First-principles data

C5H4N2Se2 in P21/m
functional: r²SCAN+D3(BJ)
volume: 11.8 Å³ per atom

RhFe3 in Pmmn, No. 59
functional: MACE-MPA-0 (machine-learned potential)
volume: 12.8 Å³ per atom

Lu3As2Se in I4/mmm, No. 139
functional: r²SCAN+rVV10
volume: 22.3 Å³ per atom

Ba3Mg2In in Cmmm, No. 65
functional: DFT-r2SCAN
volume: 40.6 Å³ per atom

Na3SrB5O10 in P-1
functional: DFT-r2SCAN
volume: 11.7 Å³ per atom
experiment: volume 11.75 Å³/atom (200 K, diffraction)

Nowotny–Juza lithium zinc arsenide, at 3 GPa
functional: DFT-r2SCAN
volume: 16.4 Å³ per atom

W3Ta in Pm-3n, No. 223
functional: DFT (LDA)
volume: 16.1 Å³ per atom

Nb6SI9 in P-1
functional: r²SCAN+rVV10
volume: 31.5 Å³ per atom

Nb3Ir2Pd in P4/mmm
functional: DFT-r2SCAN
volume: 16.0 Å³ per atom

BaEuAsI in R3m, No. 160
functional: r²SCAN+rVV10
volume: 36.6 Å³ per atom

Ba2CdB2O6 in C2/m, No. 12
functional: r²SCAN+D3(BJ)-ATM
volume: 13.5 Å³ per atom

magnesium hexafluorosilicate in Fm-3m, No. 225
functional: DFT-r2SCAN
volume: 12.2 Å³ per atom